Crystal  Space group  Method  Result  lab value
I-Cu2WS4  I-42m  HSE06+D3  calculated smallest valence-to-conduction band separation at the same k-point 2.66 eV; calculated band gap with SOC 2.24 eV; ρ 5.17 g cm⁻³; signed distance to the hull of all other phases (positive above) 112 meV per atom  optical gap = 2.1 eV (roughly, at an unstated temperature, by diffuse reflectance, on a powder)
KBiP2Se6  P21  DFT-HSE06  calculated smallest valence-to-conduction band separation at the same k-point 2.63 eV  -
SrAuF  P4/nmm, tetragonal  HSEsol  calculated smallest valence-to-conduction band separation at the same k-point 0.64 eV; calculated band gap with SOC 0.55 eV; ρ 8.34 g cm⁻³; signed distance to the hull of all other phases (positive above) 122 meV per atom  -
AlSnSbO6  P312  DFT-HSE06  calculated smallest valence-to-conduction band separation at the same k-point 3.66 eV; ρ 6.33 g cm⁻³  -
lithium zinc vanadate (LiZnVO₄)  I-4, tetragonal  DFT-HSE06  calculated smallest valence-to-conduction band separation at the same k-point 5.21 eV  -
lithium tungsten oxide (Li₂WO₄)  Fd-3m, cubic  DFT-HSE06  calculated smallest valence-to-conduction band separation at the same k-point 6.39 eV  -
CaThSe₃  R-3, rhombohedral  DFT-HSE06  calculated smallest valence-to-conduction band separation at the same k-point 3.45 eV  -
PbSnF₆  R-3, rhombohedral  DFT-HSE06  calculated smallest valence-to-conduction band separation at the same k-point 7.07 eV  -
MgB₂C₄  Cmcm, orthorhombic  DFT-r2SCAN  calculated smallest valence-to-conduction band separation at the same k-point 1.43 eV  -
Sr2SiP4  I-42d  DFT-PBEsol  calculated smallest valence-to-conduction band separation at the same k-point 0.84 eV  -
AgMn₂FeS₄  I-42m, tetragonal  DFT-HSE06  calculated smallest valence-to-conduction band separation at the same k-point 1.95 eV; ρ 3.84 g cm⁻³  -
Ca₂AlAsO₆  P2₁/c, monoclinic  DFT-HSE06  calculated smallest valence-to-conduction band separation at the same k-point 4.81 eV; ρ 4.61 g cm⁻³  -